{"compound": "rhombohedral ZnBi2ZrO6", "space_group": "R3, no. 146", "method": "evGW@r2SCAN", "calculated direct gap Eg,dir [eV]": 4.650}
{"compound": "tetragonal CoNi", "space_group": "P4/nmm, no. 129", "method": "LDA", "atomic volume [A^3/atom]": 10.0}
{"compound": "MoSi2N4 on Bi2Te3", "method": "r2SCAN+rVV10 with HSE06 band edges", "CBO (MoSi2N4 − Bi2Te3) [eV]": 1.39}
{"compound": "scheelite-type SrMoO4", "space_group": "I41/a", "method": "Meep, on r2SCAN with the gap of HSE06", "polarization extinction ratio (PER) of the wire grid at 248 nm [dB]": 0.2, "wire-grid polarizer transmittance at 248 nm [%]": 100}
{"compound": "orthorhombic Mg3MoN4", "space_group": "Pmn21, no. 31", "method": "r²SCAN", "highest principal lattice thermal conductivity (LTC) at 300 K from an r2SCAN phonon BTE calculation [W/m-K]": 42.95}
{"compound": "InGa3AsBi3", "space_group": "Amm2", "system": "+1% biaxial strain in the (001) plane", "method": "GAM", "strain-induced change in total energy [meV/atom]": 0.876, "average of the two in-plane principal stresses (tension taken as positive) [GPa]": 0.479}
{"compound": "cubic CaAu2Sb", "space_group": "Fm-3m, no. 225", "method": "r²SCAN", "total DOS at the Fermi energy calculated with SOC [per eV per atom]": 0.51}
{"compound": "orthorhombic Bi2GeO5", "space_group": "Cmc21, no. 36", "system": "+3% (001) biaxial strain, out-of-plane dimension fixed", "method": "r2SCAN+rVV10", "strain-induced change in total energy [meV/atom]": 15.73, "average of the two in-plane principal stresses (tension taken as positive) [GPa]": 5.315}
{"compound": "tetragonal Na2Ga7Ge", "space_group": "P-4m2, no. 115", "method": "r²SCAN", "crystal density [g cm⁻³]": 5.05, "signed distance to the hull of all other phases (positive above) [meV/atom]": 30, "atomisation energy per atom [eV atom⁻¹]": 2.74, "density of states at the Fermi level [per eV per atom]": 0.21}
{"compound": "triclinic La2Sb2O7", "space_group": "P1, no. 1", "method": "r²SCAN", "C45 [GPa]": -4.6, "C46 [GPa]": -5.4, "C56 [GPa]": 6.5}
{"compound": "La2Au2SnSi", "space_group": "P3m1", "method": "r²SCAN", "first-neighbor distance r(Au–Si) [Å]": 2.64, "first-neighbor distance r(Au–Sn) [Å]": 2.66, "first-neighbor distance r(La–Au) [Å]": 3.26, "first-neighbor distance r(La–Si) [Å]": 3.26}
{"compound": "SrCu4TiO(PO4)4", "space_group": "P4212", "method": "r2SCAN and HSE06", "maximum thickness-shear electromechanical coupling coefficient k² [%]": 0.4, "maximum e31,f [C/m2]": 0.21, "largest energy harvesting figure of merit e31,f²/ε [GPa]": 0.48}
{"compound": "1L-phosphorene contacted by rhodium (111)", "method": "r2SCAN+rVV10", "remark": "the sheet didn't stay whole", "rigid work of separation [J/m²]": 3.68, "interfacial separation d_int [Å]": 1.92, "WF of the contact [eV]": 5.19, "vacuum-level shift ΔE_vac upon sheet adsorption [eV]": -0.683}
{"compound": "amorphous Zr0.32Cu0.31Ta0.19P0.18", "method": "r²SCAN", "remark": "a learned potential made the glass", "ρ (Kubo-Greenwood, 300 K) [μΩ·cm]": 203}
{"compound": "tetragonal CoPdGa2", "space_group": "P4/mmm, no. 123", "method": "r²SCAN", "unscreened free-electron (Drude) plasma energy [eV]": 6.11, "lowest of the three principal unscreened plasma energies [eV]": 5.46, "lowest plasmon excitation energy [eV]": 18.07, "solar absorptance of an opaque sample [%]": 44, "light transmittance τv of a 10 nm layer [%]": 36, "width of the hyperbolic frequency range [eV]": 0.00}
{"compound": "amorphous tin-oxygen (33.3 at.% Sn and 66.7 at.% O)", "system": "substitutional P impurity at the O site (PO), site-to-site average", "method": "HSE06", "remark": "this method missed its lab check; a learned potential made the glass; only 3 of 6 sites gave a value", "vertical trap level above the valence band edge for q = -1 → 0 [eV]": 1.44, "E_CBM − ε_vert(-1→0) [eV]": 0.85}
{"compound": "NdTa7O19", "space_group": "P1", "method": "HSE06", "atomic volume [A^3/atom]": 13.4, "measured": "NdTa7O19 (P-6c2): volume 12.38 Å³/atom (diffraction)"}
{"compound": "orthorhombic Sc3Ti", "space_group": "Pmm2, no. 25", "method": "r²SCAN", "heat of formation [eV atom⁻¹]": 0.08}
{"compound": "monoclinic FeVCl6", "space_group": "C2/c, no. 15", "method": "r2SCAN+U+rVV10", "shear modulus [GPa]": 11.1, "elastic modulus (E) [GPa]": 28.0, "ν": 0.26, "crystal density [g cm⁻³]": 2.87, "K [GPa]": 17.3, "universal anisotropy index A^U": 2.2}
{"compound": "Ti4AuSnC2", "space_group": "P-6m2", "method": "MS-B86bl", "atomic volume [A^3/atom]": 14.4}
{"compound": "tetragonal BiPO4", "space_group": "I41/a, no. 88", "method": "r²SCAN", "heat of formation [eV atom⁻¹]": -2.10, "measured": "BiPO4 (monoclinic, P21/c): formation enthalpy -1173 kJ/mol"}
{"compound": "monoclinic Sr3Br5Cl", "space_group": "P2/m, no. 10", "method": "r2SCAN + SOC", "valence-band spin splitting Δv [meV]": 0.00, "linear-in-k valence-band spin-splitting parameter [eV Å]": 0.00, "spin-splitting energy ΔE (CB) [meV]": 0.00, "coefficient α of the linear-in-k spin splitting in the conduction band [eV Å]": 0.00}
{"compound": "orthorhombic BaHgSe2", "space_group": "Pmc21, no. 26", "system": "Se monovacancy (VSe), position 2a, x/a = 0, y/b = 0.23, z/c = 0.62", "method": "r2SCAN+rVV10 with HSE06 band edges", "remark": "further charges may be stable", "ZPL (e⁻ capture at q = +1) [eV]": 0.81, "E_rel (e⁻ capture at q = +1) [eV]": 0.52}
{"compound": "tetragonal SrIrPdGaSn", "space_group": "P4/nmm, no. 129", "method": "r²SCAN", "ρλ product along the least favorable axis [×10⁻¹⁶ Ω m²]": 24.6}
{"compound": "ZnGaAlTe3Se", "space_group": "P1", "method": "r2SCAN and r2SCAN+rVV10", "remark": "signs depend on the cell's orientation", "lattice contribution to the linear electro-optic coefficient r63 [pm/V]": 0.26, "lattice contribution to the linear electro-optic coefficient r41 [pm/V]": 0.17, "lattice contribution to the linear electro-optic coefficient r52 [pm/V]": 0.16, "lattice contribution to the linear electro-optic coefficient r23 [pm/V]": 0.31, "lattice contribution to the linear electro-optic coefficient r42 [pm/V]": -0.13, "lattice contribution to the linear electro-optic coefficient r43 [pm/V]": 0.21}
{"compound": "rhombohedral Mg4HgS5", "space_group": "R3m, no. 160", "system": "substitutional F impurity at the S site (FS), position 3a, x/a = 0, y/b = 0, z/c = 0.95", "method": "r2SCAN with HSE06 band edges", "remark": "further charges may be stable", "(-1/+1) thermodynamic transition level above the valence band edge [eV]": 1.24, "(-1/+1) thermodynamic transition level below the conduction band edge [eV]": 1.04}
{"compound": "tetragonal CsSrBr2Cl", "space_group": "P4/mmm, no. 123", "method": "r2SCAN+rVV10", "atomic volume [A^3/atom]": 39.4}
{"compound": "hexagonal MgBeTe2", "space_group": "P63mc, no. 186", "method": "r2SCAN+rVV10", "magnetic moment per atom [μB/atom]": 0.00}
{"compound": "monoclinic SrAg2SiF8", "space_group": "P2/m, no. 10", "method": "r²SCAN", "hydrostatic pressure coefficient of the energy gap [meV/GPa]": 11.4, "calculated band-gap deformation potential dE_g/d ln V [eV]": -0.49, "calculated hydrostatic deformation potential of the lowest direct gap (dE/d ln V) [eV]": -0.49, "K [GPa]": 43.3}
{"compound": "V2Ru3Zn", "space_group": "P4/mmm", "method": "WC", "D(E) averaged from about 0.2 eV below to about 0.2 eV above EF [states/eV per atom]": 0.650}
{"compound": "monoclinic MgIrP", "space_group": "P21/c, no. 14", "method": "r²SCAN", "Vzz(Mg) [×10²¹ V/m²]": 0.96, "Mg quadrupolar asymmetry parameter ηQ": 0.90, "unsigned quadrupole coupling constant (QCC) of Mg [MHz]": 4.61, "highest Mg NQR frequency [MHz]": 1.24, "Vzz(P) [×10²¹ V/m²]": -4.07, "P quadrupolar asymmetry parameter ηQ": 0.74}
{"compound": "orthorhombic Sr2Cr2O5", "space_group": "Pmmm, no. 47", "system": "spin-restricted", "method": "LDA", "remark": "doubtful", "D(E) averaged from about 0.2 eV below to about 0.2 eV above EF [states/eV per atom]": 0.672}